DFT results

According to r²SCAN+rVV10, Au2BiCs (space group P4/nmm) has an electron effective mass for density of states calculations of 0.21 mₑ, a lightest principal electron mass of 0.14 mₑ, an electron effective mass in the heaviest direction of 0.50 mₑ, a vertical energy gap from the conduction band edge to the next band up of 0.40 eV, a hole density-of-states effective mass of 1.91 mₑ and a smallest principal effective mass of holes of 0.41 mₑ.
At the DFT-PBEsol level, Ge3N8Si3 (space group Cc) shows a unit cell dimension a of 8.027 Å, a b-axis lattice constant of 13.83 Å, a cell length c of 5.776 Å, a calculated density of 4.290 g/cm3, a nearest-neighbor distance averaged over all atoms of 1.768 Å and a lattice angle β of the conventional cell of 90.12 degrees.
At the r²SCAN+rVV10 level, K2PtF6 (potassium hexafluoroplatinate(IV)) (space group Fm-3m) shows a ΔHf of -2.39 eV atom⁻¹. Measurements on K2PtF6 (P-3m1) find a formation enthalpy of -2055 kJ/mol (at 298 K, by solution calorimetry).
According to RPBE, the (110) surface of NdNi4In (space group F-43m) has a DFT-RPBE adsorption energy E_ads of C of 1.75 eV, a DFT-RPBE adsorption energy E_ads of O of -0.25 eV and a RPBE adsorption energy of C relative to that of O of 2.01 eV.
According to r²SCAN+rVV10, Ca2RuSi (space group P4/nmm) has a total magnetic moment per atom of 0.00 Bohr magnetons per atom.
At the r²SCAN, averaged at 300 K level, FMnSbSr (space group P4/nmm) shows an avg. mh* of 0.56 mₑ.
According to DFT-PBEsol, MnTiV (space group Imma) has a calculated density of 6.43 g/cm3 and a N(EF) of 0.57 per eV per atom.
According to DFT-PBEsol, CdI2-type vanadium ditelluride has a calculated density of 7.11 g/cm3 and a N(EF) of 0.78 per eV per atom.
At the r²SCAN+rVV10 level, KLiPt (space group P4/nmm) shows a calculated density of 5.87 g/cm3, a ΔE vs. competing phases of 246 meV atom⁻¹ and a cohesion energy of 3.04 eV atom⁻¹.
According to DFT-PBEsol, CdHgBiCl (space group P3m1) (at 0.5 GPa) has a calculated energy band gap of 0.00 eV.
At the DFT-PBEsol level, In2LiMg2 (space group Cmcm) (wavelength: 300, thickness: 10) shows a smallest eigenvalue of the plasma frequency tensor of 4.13 eV, a median-to-maximum ratio of the plasma frequencies along the three principal axes of 0.88, a 300 nm reflectivity of 83 %, a plasmonic quality factor −ε1/ε2 at 300 nm of 3.39, a L* colour parameter of 93 and a CIE a* of 0.00.
At the PET-MAD-S 1.6+D3(BJ) (machine-learned potential) level, BaHgO2 (space group R-3m) shows a volume of 23.5 Å³/atom. In the lab, BaHgO2 (P6322) shows a volume of 20.59 Å³/atom (diffraction).